Computed values

Q: What does r2SCAN give for Ba1 Pd1 S3 Zr1 (space group P2_1/m)?
A: The barium 5d density of states at the Fermi energy per eV per barium atom is 0.013, the palladium 4d density of states at the Fermi energy per eV per palladium atom is 0.083, the zirconium 4d density of states at the Fermi energy per eV per zirconium atom is 0.023 and the sulfur 3p density of states at the Fermi energy per eV per sulfur atom is 0.032.

Task: estimate the r2SCAN result for Pd5 Pt5 V1 (space group P1).
Answer: DOS at EF with SOC 1.01 per eV per atom

Task: estimate the r2SCAN+rVV10 result for Ga1 Se1 Te2 Y4 (space group P2/m).
Answer: enthalpy of formation -1.54 eV/atom

Q: What does r2SCAN give for V3AlC2 (space group P63/mmc)?
A: The enthalpy of formation is -0.61 eV/atom.

Task: estimate the r2SCAN with HSE06 band edges result for the TiCr2/ZnTe(110) metal-semiconductor junction (remark: this method failed its lab check).
Answer: ΦBn 0.88 eV and ΦBp 1.08 eV

Task: estimate the r2SCAN result for RbBrCl2 (space group R-3m) (-1% biaxial strain in the (0001) plane) (remark: doubtful).
Answer: hole effective mass (harmonic mean over directions) 1.924 m_e

Q: What does HSE06 + SOC give for n-type conduction in F3 In1 Mg1 (space group C2/m)?
A: The Seebeck coefficient at 300 K and a carrier concentration of 1e+18 cm⁻³ is -577 μV K⁻¹, the Seebeck coefficient at 300 K and a carrier concentration of 1e+19 cm⁻³ is -380 μV K⁻¹ and the Seebeck coefficient at 300 K and a carrier concentration of 1e+20 cm⁻³ is -196 μV K⁻¹.

Q: What does MACE-MPA-0 (machine-learned potential) give for Hf2BSe (space group R3m)?
A: The elastic constant C44 is 102.7 GPa, the Poisson's ratio (Hill) is 0.254, the vL (polycrystal) is 5.226 km s⁻¹, the shear sound speed (polycrystalline) is 3.000 km s⁻¹ and the elastic-constant Debye temperature TD is 386.0 K.

Q: What does revPBE+D3 give for 2H-SnS2 (space group P-3m1)?
A: The elastic constant C33 is 42.4 GPa, the elastic constant C44 is 17.2 GPa and the elastic constant C66 is 49.5 GPa.
Experiment gives SnS2 (P-3m1) a C33 of 39 GPa (2H (also labelled 1T), trigonal berndtite, single crystal, 295 K, rho*v_L^2 from time-domain Brillouin scattering velocity).

Task: estimate the r2SCAN+U result for CrO (space group Cccm) (at 300 K).
Answer: a-axis lattice thermal conductivity 53 W/(m K), lattice contribution to the b-axis thermal conductivity 52 W/(m K) and lattice part of the thermal conductivity along c 45 W/(m K)

Task: estimate the r2SCAN result for the (010) face of B4 Co4 Mg1 Sc1 (space group Cmmm) (NSP calculation).
Answer: specific surface energy 2.02 J/m^2

Q: What does r2SCAN+rVV10 give for cubic C(100) with a Sr2Ge(001) overlayer?
A: The shortest interatomic distance across the interface is 2.05 angstrom.